We ran r²SCAN on AlCrInMnTi$_{4}$ (P4/mmm) and found that its G-modulus is 60 GPa and its Young's modulus E is 154 GPa.

When Sc$_{2}$Ti$_{3}$Zn$_{2}$ (R3m) is calculated with r²SCAN, the mean atomic volume is 18.0 Å³/atom.

When AsAuBaSr (F-43m) (at a temperature of 300 K) is calculated with r2SCAN+rVV10, the 3rd-order/2nd-order force ratio in percent for thermal displacements with classical statistics is 23, the percent of heat-carrying phonon scattering due to four-phonon processes is 12 and the percentage of lattice thermal conductivity from wave-like tunnelling is 12.

We ran r2SCAN+U on Mn2FeCr3O8 (R-3m) (at 600 K) and found that its phonon frequency below which 50% of the heat is carried for a grain size of 100 nm is 99 cm-1 and its phonon frequency below which 90% of the heat is carried for a grain size of 100 nm is 266 cm-1.

When GeRhSr (P2$_{1}$3) is calculated with r²SCAN, the interband contribution to ε$_{2}$ at 0.5 eV is 25, the interband contribution to ε$_{2}$ at 0.75 eV is 18, the interband contribution to ε$_{2}$ at 1 eV is 14, the interband contribution to ε$_{2}$ at 1.25 eV is 17, the interband contribution to ε$_{2}$ at 1.5 eV is 19 and the interband contribution to ε$_{2}$ at 2 eV is 17.

We ran r²SCAN on Au$_{5}$Mg$_{4}$Sc (P4/mmm) and found that its real part of the dielectric function at 633 nm is -20 and its imaginary part of the dielectric function at 633 nm is 14.

We ran r²SCAN on amorphous Hf0.6Ga0.4O1.1N0.47 on InAs (remark: a learned potential made the glass; this method failed its lab check) and found that its gate dielectric density is 7.846 g cm⁻³ and its ion-clamped dielectric constant of the insulator is 4.550.

We ran r2SCAN+rVV10 with HSE06 band edges on Si substituting for Ga in AgCuGa$_{2}$Se$_{2}$Te$_{2}$ (C2) (under growth conditions most conducive to the defect, on the 2a site at (0, 0.51, 0)) and found that its defect formation energy of the +1 charge state for E$_{F}$ at the valence band edge is -0.02 eV, its defect formation energy of the 0 charge state for E$_{F}$ at the valence band edge is 1.16 eV and its defect formation energy of the -1 charge state for E$_{F}$ at the valence band edge is 2.64 eV.

When a Ta-site vacancy in La$_{2}$O$_{8}$S$_{2}$Ta$_{3}$ (Pnnm) (4e Wyckoff site, (x, y, z) = (0, 0, 0.29)) is calculated with r2SCAN with HSE06 band edges (remark: Its formation energy is below zero at every Fermi level, so either the crystal takes up this defect in bulk, or a competing phase that would limit it isn't listed), the ZPL of the conduction-band-to-defect transition (initial charge state +1) is 1.15 eV, the reorganization energy for electron capture by the q = +1 defect is 0.35 eV, the ⟨ħω⟩ (e⁻ capture, initial q = +1) is 30 meV, the lower-bound Huang-Rhys factor for capture of an electron by the defect with charge +1 is 11.7, the classical nonradiative multiphonon (NMP) barrier for electron capture in charge state +1 is 0.45 eV and the free-to-bound emission peak (radiative electron capture, initial q = +1) is 0.80 eV.

When LaPb$_{2}$PtSi (I4mm) is calculated with HSE, the calculated bandgap is 0.00 eV.

We ran r²SCAN on AgIn3Sn (Fmmm) and found that its mean atomic volume is 25.4 Å³/atom.

When the R-3m Sb(0001)/C2/c GdNbO$_{4}$(010) contact is calculated with r2SCAN+rVV10 with HSE06 band edges (remark: this method failed a lab check: a barrier's change between two metals on one substrate; 4f levels left out), the n-type Schottky barrier is 1.30 eV and the p-type Schottky barrier is 3.89 eV.

We ran HSE on Cd3S2Se (Immm) and found that its cell parameter a is 3.908 Å, its lattice constant b is 5.539 Å, its lattice parameter c is 11.74 Å, its volumetric mass density is 6.278 g cm⁻³, its avg. NN distance r$_{NN}$ is 2.724 Å and its shortest Cd–X distance (X in the first shell) is 2.703 Å.

We ran GGA-PBEsol on AuCuS$_{4}$ (P2/c) and found that its mean atomic volume is 18.2 Å³/atom.

We ran r2SCAN+rVV10 on non-crystalline La–Ti–O (18.6 at.% La, 17.9 at.% Ti and 63.6 at.% O) (remark: a learned potential made the glass) and found that its specific mass is 5.26 g cm⁻³.

When Sb substituting for Si in S$_{2}$Si (P2$_{1}$/c) (on 1 of 12 sublattice sites) is calculated with DFT-LDA, the calculated largest E$_{g}$ near the Fermi energy is 1.665 eV and the calculated gap between the highest occupied and lowest unoccupied levels is 0.224 eV.

We ran r²SCAN on non-crystalline GeSiAsSe (atomic ratio Ge:Si:As:Se = 5:14:30:51) (remark: a learned potential made the glass) and found that its DC dielectric constant is 8.689.

We ran r2SCAN+rVV10 on a single aluminum impurity atom in In$_{3}$Te (Imma) (remark: it replaces Te; with a chemical potential of -0.88 eV for the replaced atom) and found that its solution energy E$_{sol}$ (elemental solute reference) is 0.46 eV.

When holes in La4O4Se3 (Amm2) is calculated with r2SCAN with spin–orbit coupling, the Seebeck coefficient (1e+18 cm⁻³ doping, 300 K) is 675 μV/K, the Seebeck coefficient (1e+19 cm⁻³ doping, 300 K) is 477 μV/K, the Seebeck coefficient (1e+20 cm⁻³ doping, 300 K) is 280 μV/K and the Seebeck coefficient (1e+21 cm⁻³ doping, 300 K) is 83 μV/K.

When Si on C's site next to Ti on Si's site in 4H-SiC (P63mc) is calculated with HSE (remark: another spin is within 0.1 eV), the net spin magnetic moment m$_{s}$ at defect charge +3 is 1 Bohr magnetons.

When unstrained ZnS (F-43m) is measured, the refractive index is 2.37 (at 589 nm). When unstrained ZnS (zinc blende, F-43m) is measured, the electronic permittivity is 5.1. When ZnS (P3m1) (-1% biaxial strain in the (11-20) plane) is calculated with GGA-PBEsol, the lowest zone-center optical phonon frequency (negative if imaginary) is 27.02 cm-1, the mean clamped-ion dielectric constant is 6.084 and the polarization-averaged long-wavelength refractive index is 2.466.

When Al$_{3}$Ge$_{2}$Hf$_{3}$Mn (P-62m) is calculated with r2SCAN with spin–orbit coupling, the m$_{orb}$(Hf) for M ∥ [210] is -0.003 Bohr magnetons.

We ran r²SCAN on CaZrV2O8 (I-4m2) (remark: signs depend on the cell's orientation) and found that its optical-phonon contribution to the Pockels tensor element r$_{13}$ is 4.06 pm/V and its optical-phonon contribution to the Pockels tensor element r$_{51}$ is 2.99 pm/V.

When Fe$_{3}$MgO$_{12}$P$_{3}$ (P1) is calculated with r2SCAN+U, the stiffness matrix element C$_{11}$ is 97.0 GPa, the stiffness matrix element C$_{12}$ is 13.8 GPa, the stiffness matrix element C$_{13}$ is 14.1 GPa, the stiffness matrix element C$_{22}$ is 60.3 GPa, the stiffness matrix element C$_{23}$ is 17.3 GPa and the stiffness matrix element C$_{33}$ is 36.7 GPa.

When MnRh$_{2}$Ti (Fm-3m) is calculated with r²SCAN, the real part of the dielectric function at 633 nm is 6.6 and the imaginary part of the dielectric function at 633 nm is 25.

We ran vdW-DF-cx on LaBiOSe2 (P4/nmm) and found that its magnetization M is 0.00 μB per atom.

When NiSi$_{64}$ (R-3m) is calculated with r2SCAN with spin–orbit coupling, the valence-band spin splitting is 0.00 meV, the valence-band spin-splitting coefficient α is 0.00 eV Å, the spin-splitting energy ΔE (CB) is 0.00 meV and the k-linear conduction-band spin-splitting coefficient is 0.00 eV Å.

When Al$_{5}$As$_{3}$N$_{2}$ (Imm2) is calculated with PET-MAD-S 1.6 (machine-learned potential) (remark: without LO-TO splitting), the highest phonon wavenumber at q = 0 (without LO–TO splitting) is 704 cm-1.

We ran r²SCAN on TlBeScS3 (Cmcm) and found that its electric field gradient V$_{zz}$ at Sc is 1.94 ×10²¹ V/m², its EFG asymmetry (Sc) is 0.19, its absolute value of eQV_zz/h at the scandium nucleus is 10.3 MHz and its highest NQR transition frequency for Sc is 2.21 MHz.

When the F–Pt complex (F$_\text{i}$–Pt$_\text{Si}$) in diamond cubic Si (Fd-3m) is calculated with HSE, the donor level (+1/0) above E$_{v}$ is 0.68 eV, the donor level (+1/0) below E$_{c}$ is 0.46 eV, the acceptor level (0/−1) above E$_{v}$ is 0.75 eV and the acceptor level (0/−1) below E$_{c}$ is 0.39 eV.

When Fm-3m YP(100)/Pnnm In$_{4}$Se$_{3}$(010) is calculated with r2SCAN+rVV10, the smallest cross-interface atomic separation is 2.92 Å and the interfacial dipole energy is -0.405 eV.

We ran r²SCAN on RuSn$_{2}$ (I4/mcm) and found that its one-dimensional rms displacement of Ru atoms at 0 K is 0.039 Å and its one-dimensional rms displacement of Sn atoms at 0 K is 0.036 Å.